Calculated properties

the RPA on formation and cohesion (on r2SCAN's orbitals) run on full-Heusler Co2MnGa (remark: from ferromagnetic hcp Co and α-Mn) finished: compound formation energy from RPA total energies = -0.20 eV per atom [observed: formation enthalpy = -120 kJ/mol, or -0.312 eV/atom (powder, 298 K, high-temperature direct synthesis calorimetry)]
the RPA on formation and cohesion (on r2SCAN's orbitals) run on strontium monoaluminate (SrAl2O4) in C2 finished: compound formation energy from RPA total energies = -3.38 eV per atom, RPA cohesive energy = 5.92 eV per atom [observed: SrAl2O4 (P21): formation enthalpy = -2325 kJ/mol (298 K, Barin's thermochemical tables)]
the RPA on formation and cohesion (on r2SCAN's orbitals) run on LaMg2Pd in Cmcm finished: compound formation energy from RPA total energies = -0.52 eV per atom